Computed values

- FeO₆SbSr₂ [P2₁/c]: r2SCAN+U (remark: without LO-TO splitting) ω_max(Γ) 761 cm⁻¹
- gamma-TeO2 [P212121]: hybrid DFT (HSE06) (remark: without LO-TO splitting) ω_max(Γ) 843 cm⁻¹ [experiment: TeO2 (P41212): highest zone-centre phonon = 786 cm⁻¹ (at 85 K, by Raman scattering, on a single crystal)]
- D019 SnTi₃ [P6₃/mmc]: PET-OMat-S (machine-learned potential) (remark: without LO-TO splitting) ω_max(Γ) 259 cm⁻¹
- Ag₂AsNaSe₄ [I-4]: SevenNet-0 (machine-learned potential) (remark: without LO-TO splitting) ω_max(Γ) 240 cm⁻¹
- FeGaRhZr [F-43m], P = 3 GPa: hybrid DFT (HSE06) (remark: without LO-TO splitting) ω_max(Γ) 258 cm⁻¹
- AlBi₃Ga₃P [Pmm2]: DFT (r2SCAN) (remark: without LO-TO splitting) ω_max(Γ) 345 cm⁻¹
- CuInSe₂ [P3m1]: PET-OMAD-S (machine-learned potential) (remark: without LO-TO splitting) ω_max(Γ) 226 cm⁻¹ [experiment: CuInSe2 (I-42d): highest zone-centre phonon = 212 cm⁻¹ (unpolarised far-infrared reflectivity)]
- Li₂NaSb [Amm2]: DFT-PBEsol (remark: without LO-TO splitting) ω_max(Γ) 402 cm⁻¹